Crystal & Symmetry & System & Method & Remark & Result & lab value \\
\hline
monoclinic CoAs$_2$ & - & negative charge carriers (e⁻) & r2SCAN+SOC & The undoped crystal's own electrons and holes change the coefficient by 10 μV/K or more up to 10¹⁸ per cm³ at 300 K, up to 10²⁰ at 600 K and up to 10²⁰ at 900 K, and the second set's often at heavier doping and lower temperature too. Those values hang on the gap, and on giving electrons and holes the same relaxation time. r2SCAN usually makes a gap too narrow. HSE06 gives these bands a gap of 0.28 eV & 600 K Seebeck coefficient when doped to 1e+18 carriers per cubic centimeter -11 μV K⁻¹; 600 K Seebeck coefficient when doped to 1e+19 carriers per cubic centimeter -103 μV K⁻¹; 600 K Seebeck coefficient when doped to 1e+20 carriers per cubic centimeter -324 μV K⁻¹; 600 K Seebeck coefficient when doped to 1e+21 carriers per cubic centimeter -171 μV K⁻¹ & - \\
Li2CdSiS4 & Pmn21 & Li on Si's site, in the growth that favours it most & r2SCAN with HSE06 band edges & - & formation energy at the VBM for charge state +3 -0.17 eV; formation energy at the VBM for charge state +2 0.35 eV; formation energy at the VBM for charge state +1 1.05 eV; formation energy at the VBM for charge state 0 3.04 eV; formation energy at the VBM for charge state -1 4.39 eV; formation energy at the VBM for charge state -2 6.92 eV & - \\
Cl5 Cs2 Ge1 Tl1 & Cmc2$_1$, #36 & - & r2SCAN+rVV10 & - & mean energy of the filled germanium 4s states measured from the valence band edge -6.01 eV; occupation n_4p per Ge atom 1.6; occupation n_3p per Cl atom 5.5; mean energy of the filled chlorine 3p states measured from the valence band edge -2.38 eV & - \\
Au2 Hf1 Pd4 & P1, #1 & - & r2SCAN & - & N(E$_F$) 0.29 per eV per atom & - \\
GeSiC & Imm2 & -3% uniaxial strain along [100] & r2SCAN & - & lowest zone-center optical phonon frequency (negative if imaginary) 131.6 cm-1 & - \\
Zn5Te4S & Imm2 & - & r2SCAN+rVV10 & - & K/μ 2.09; v$_l$ 4.08 km/s; transverse sound velocity 2.20 km/s; mean sound velocity v$_m$ 2.46 km/s; T$_{Debye}$ 247 K; κ$_{ph}$,min 0.54 W/m·K & - \\
Ge1 In1 Se3 & P-31m, #162 & evaluated at temperature T = 300 K & r2SCAN+rVV10 & - & frequency below which phonons contribute 50% of κ$_L$ 35 cm-1; frequency below which phonons contribute 90% of κ$_L$ 75 cm-1 & - \\
Ge2 Mg1 Se3 & Immm, #71 & - & r2SCAN & - & E$_{hull}$ 106 meV per atom; cohesive energy 3.39 eV per atom; volumetric mass density 5.15 g/cm^3 & - \\
orthorhombic Y2W3O12 & Pbcn & interstitial Y & r2SCAN with HSE06 band edges & further charges may be stable & number of unpaired electrons (q = +3) 0.00; number of unpaired electrons (q = +2) 1; number of unpaired electrons (q = 0) 1 & - \\
Fe1 O6 Sb1 Sn1 & P4$_2$nm, #102 & - & r2SCAN+U & - & frequency-pressure slope of the highest phonon mode 5.9 cm-1/GPa; Grüneisen parameter of the highest-frequency mode 1.56; min. Grüneisen γ (modes ≥ 50 cm-1) -5.4; K$_0$ 205 GPa & - \\
InS & Fm-3m & - & PBEsol & - & density of states within about 0.4 eV of the Fermi energy 0.435 states/eV per atom & - \\
Ni1 V4 & C2/m, #12 & (001)-plane biaxial strain: +3% & r2SCAN & - & longest Ni–neighbour distance in the first coordination sphere 2.958 Å; strain component in the direction normal to (001) -2.594 % & - \\
Sc2Pd3In2 & R-3m & - & HSE12s & - & V/N 19 Å³ per atom & - \\
Ba2 In1 P1 Pd6 & R-3m, #166 & - & r2SCAN & metallic, and in good metals electrons carry most of the heat & K/μ 3.75; v$_l$ 3.77 km/s; transverse sound velocity 1.67 km/s; mean sound velocity v$_m$ 1.89 km/s; T$_{Debye}$ 199 K; κ$_{ph}$,min 0.50 W/m·K & - \\
Sc1 Se5 & P2$_1$/c, #14 & - & HSE06 & - & theoretical minimum vertical gap between the valence and conduction bands 1.68 eV & - \\
Ag1 Br6 Cs2 Lu1 & Fm-3m, #225 & - & r2SCAN+rVV10 & - & E$_{hull}$ 0.0 meV per atom; cohesive energy 3.62 eV per atom; volumetric mass density 5.04 g/cm^3 & - \\
Hf1 In1 Zr2 & P4/mmm, #123 & - & r2SCAN & - & Hf 5d partial density of states at the Fermi level per eV per Hf atom 0.56; Zr 4d partial density of states at the Fermi level per eV per Zr atom 1.06; In 5s partial density of states at the Fermi level per eV per In atom 0.059; In 5p partial density of states at the Fermi level per eV per In atom 0.43 & - \\
film of half-Heusler TmNiSb(110) on hexagonal potassium bismuthide (10-10) & - & - & r2SCAN+rVV10 & - & work of separation W$_{sep}$ 0.69 J/m^2; shortest distance across the interface 2.79 Å; interface dipole 2.18 eV & - \\
Mo$_3$CH$_3$ & P3m1, #156 & - & r2SCAN & - & V/N 8 Å³ per atom & - \\
O6 Ru2 Ti1 & Pnnm, #58 & - & r2SCAN+U & - & theoretical minimum vertical gap between the valence and conduction bands 0.28 eV & - \\
cubic perovskite KTaO$_3$ & - & [111] axis strained uniaxially by +1% & LDA & - & V/N 12 Å³ per atom & unstrained KTaO3 (Pm-3m): volume 12.69 Å³/atom (298 K, diffraction) \\
Na3 O1 S3 V1 & Cmc2$_1$, #36 & - & r2SCAN & - & largest longitudinal piezoelectric stress constant 0.22 C/m2; largest longitudinal piezoelectric charge coefficient 6.3 pC/N; maximum shear piezoelectric coefficient d 10.4 pC/N; magnitude of the hydrostatic piezoelectric coefficient d$_h$ 0.6 pC/N; largest longitudinal piezoelectric voltage constant 113 mV m/N; highest thickness coupling coefficient k_t² 1.7 % & - \\
Cr1 Hg1 O6 Pb2 & P-1, #2 & - & r2SCAN+rVV10 & - & hole density-of-states effective mass 3.0 m0; VB effective density of states at 300 K 1.3e+20 per cm³; splitting of the top two valence bands 0.11 eV & - \\
Cd2ZnS3 & Imm2 & Er on Cd's site & HSE06 & 4f levels left out & (0/+) CTL above the VBM 2.34 eV; (0/+) CTL below the CBM 0.03 eV & - \\